First-principles data

crystal	space group	system	measured	theory	remark	result
monoclinic W$_{2}$CuYbO$_{8}$	P2/c	-	-	r2SCAN	-	magnetic moment 0.08 μB/atom
orthorhombic Sn$_{2}$RhBa	Cmcm	-	-	r2SCAN	-	average partial charge on barium by Bader partitioning 1.23 e; average partial charge on rhodium by Bader partitioning -1.02 e; average partial charge on tin by Bader partitioning -0.10 e
Ca4AsNSe	I4mm	(110) surface, ending in half a plane of Ca over Ca2AsNSe	-	r2SCAN	-	surface formation energy 0.77 J m-2
C3H3AgN2O3S	P21/c	-	-	r²SCAN+rVV10	-	average partial charge on silver by Bader partitioning 0.70 e; average partial charge on carbon by Bader partitioning 0.27 e; average partial charge on oxygen by Bader partitioning -1.40 e; average partial charge on nitrogen by Bader partitioning -0.81 e; average partial charge on hydrogen by Bader partitioning 0.28 e; average partial charge on sulfur by Bader partitioning 3.45 e
GeN	Pnnm	-	-	r2SCAN	-	average high-frequency dielectric constant 6.059; n$_{avg}$ (long-wavelength limit, mean over directions) 2.462
CaRuCoAs2	I-4m2	-	-	LDA	-	electronic density of states near the Fermi level (within about 0.2 eV) 0.461 states/eV per atom
cubic Cu$_{15}$Si$_{4}$	I$\bar{4}$3d	-	-	r2SCAN	-	width of the hyperbolic energy window 0.00 eV; metric chroma (C*) 1; lightness L* 79; CIELAB red–green component 1; colour coordinate b* 0.0; minimum plasma energy over polarizations 4.23 eV
monoclinic Sn$_{6}$Au$_{5}$	C2/m	-	-	r2SCAN	-	ε$_{2}$^inter(3 eV) 9.5; ε$_{2}$^inter(5 eV) 3.3
stannite SnZnAg$_{2}$S$_{4}$	-	face: (0 0 1)	-	r2SCAN	-	average surface energy of the equilibrium crystal shape 0.47 J m-2; largest {hkl} Wulff area fraction 20 %; equilibrium morphology flatness 1.19; particle elongation (Gibbs–Wulff construction) 1; Wulff crystal sphericity 0.95; energy of formation of a 5 nm nanocrystal -0.395 eV/atom
SiO$_{2}$(001) (P4$_{1}$2$_{1}$2) on Nowotny–Juza LiZnN(100), fit 2	-	-	-	r²SCAN+rVV10	-	work of separation 3.07 J m-2; d$_{min}$ (film–substrate) 1.70 Å; dipole-induced potential shift at the interface 3.76 eV
Ba2AlGe	Amm2	-	-	r2SCAN	-	average partial charge on barium by Bader partitioning 1.11 e; average partial charge on aluminum by Bader partitioning -0.18 e; average partial charge on germanium by Bader partitioning -2.04 e
hexagonal AlCa$_{3}$	P$\bar{6}$m2	-	-	r²SCAN+D3(BJ)	-	mean atomic volume 35.3 Å3/atom
hexagonal CsBrF$_{2}$	P6$_{3}$/mmc	-	-	PBEsol	-	formation energy -1.87 eV/atom
triclinic C$_{30}$H$_{36}$Br$_{2}$N$_{2}$O$_{4}$	P$\bar{1}$	-	volume = 9.52 Å³/atom (153 K, diffraction)	r²SCAN+D3(BJ)	-	mean atomic volume 9.2 Å3/atom
rhombohedral InZnAsSe	R3m	at 300 K	-	r²SCAN+rVV10	-	lattice thermal conductivity 10 W/mK; lattice thermal conductivity without isotope scattering 10 W/mK; lattice thermal conductivity κ$_{L}$ for 100 nm grains 4.9 W/mK; phonon thermal diffusivity 6.5 mm²/s; volumetric specific heat at constant volume 1.55 MJ/(m³ K); C$_{v}$-weighted anharmonic phonon linewidth as % of frequency 1.6
tetragonal ZnVCe$_{2}$As$_{2}$O$_{2}$	P$\bar{4}$m2	-	-	r2SCAN	-	E$_{coh}$ 5.21 eV/atom; mass per unit volume 6.59 g cm⁻³
orthorhombic MgCaGe	Pnma	boron atom occupying a germanium lattice site, in the growth that favours it most	-	r²SCAN with HSE06 band edges	-	formation energy at the VBM for charge state 0 1.74 eV; formation energy at the VBM for charge state -1 1.74 eV
PaCu2Sn	P63/mmc	-	-	r2SCAN	-	Pa 6d projected DOS at the Fermi level (states/eV per Pa atom) 0.17; Pa 5f projected DOS at the Fermi level (states/eV per Pa atom) 1.38; Cu 3d projected DOS at the Fermi level (states/eV per Cu atom) 0.026; Sn 5s projected DOS at the Fermi level (states/eV per Sn atom) 0.011; Sn 5p projected DOS at the Fermi level (states/eV per Sn atom) 0.064
orthorhombic Sn$_{3}$TiO$_{8}$	Immm	-	-	r2SCAN	-	energy separation between the two highest valence bands 0.53 eV
Cs2CeHoSe4	P-3m1	-	-	r²SCAN+rVV10	-	M$_{tot}$ (excl. Ho 4f) 1 μB per formula unit; magnetization excluding the Ho 4f moments 0.044 T
NaCrSnSe4	Pm	-	-	HSE06	-	calculated energy band gap 0.99 eV
trigonal GaCoSrO$_{6}$	P312	-	-	r2SCAN	-	formation energy -1.43 eV/atom
Ta(110)/YOF(0001) interface	-	-	-	r²SCAN+rVV10	this method failed a lab check: a work of adhesion's change between two substrates	work of separation 0.620 J m-2; adhesion energy W$_{ad}$ (capped at twice the metal's surface energy) 0.620 J m-2; contact angle 142 degrees
cubic ScGe$_{3}$	Pm$\bar{3}$m	-	-	r2SCAN	-	mean atomic volume 18.1 Å3/atom
orthorhombic In$_{5}$Pd$_{6}$Ti	Cmmm	-	-	r2SCAN	-	unscreened Drude plasma energy 3.95 eV; minimum principal-axis bare plasma energy ħω_p,min 3.04 eV; lowest-energy plasmon 12.16 eV; −ε$_{1}$/ε$_{2}$ at 633 nm 0.48; solar absorptance of an opaque sample 37 %; T$_{lum}$ (film thickness 10 nm) 27 %
monoclinic Fe$_{2}$Mo$_{2}$O$_{7}$(SeO$_{3}$)$_{2}$·H$_{2}$O	C2/c	-	-	r²SCAN+U shifted to the HSE06 gap	-	direct absorption edge (α = 1 μm⁻¹) 3.57 eV; calculated offset of the absorption onset above the band gap 0.03 eV; direct absorption edge (α = 10 μm⁻¹) 3.80 eV; direct contribution to the absorption coefficient at 589 nm 0.00 per μm; limiting efficiency of a 0.5-micrometre-thick solar cell based on the direct absorption spectrum 1.0 %
hexagonal AgLiGe$_{2}$	P$\bar{6}$m2	-	-	PBEsol	without LO-TO splitting	highest Γ-point phonon frequency 382 cm^-1
trigonal Mo$_{2}$AlCsO$_{8}$	P$\bar{3}$m1	-	-	r²SCAN shifted to the HSE06 gap	-	ordinary-ray index of refraction at a wavelength of 589 nm 1.83; refractive index along the c axis at 589 nm 1.86
monoclinic Cd$_{2}$Ge$_{2}$PAs$_{3}$	C2	-	-	PET-MAD-S 1.6+D3(BJ) (machine-learned potential)	-	mean atomic volume 24.1 Å3/atom
orthorhombic SnTl$_{2}$NaCl$_{5}$	Cmc2$_{1}$	-	-	r²SCAN+rVV10	-	energy above the ground-state hull 76 meV/atom; E$_{coh}$ 3.12 eV/atom; mass per unit volume 4.68 g cm⁻³; formation energy per atom including spin-orbit coupling -1.315 eV/atom
tetragonal PtRh$_{6}$Cr	P4/mmm	-	-	r2SCAN	-	size of the spin moment per chromium atom with spin-orbit interaction included 2.59 μ_B; size of the spin moment per platinum atom with spin-orbit interaction included 0.22 μ_B; total spin magnetization with SOC 0.96 μB per formula unit
triclinic C$_{13}$H$_{10}$N$_{2}$O$_{2}$	P$\bar{1}$	-	-	r²SCAN+rVV10	-	energy above the ground-state hull 234 meV/atom; E$_{coh}$ 5.26 eV/atom; mass per unit volume 1.44 g cm⁻³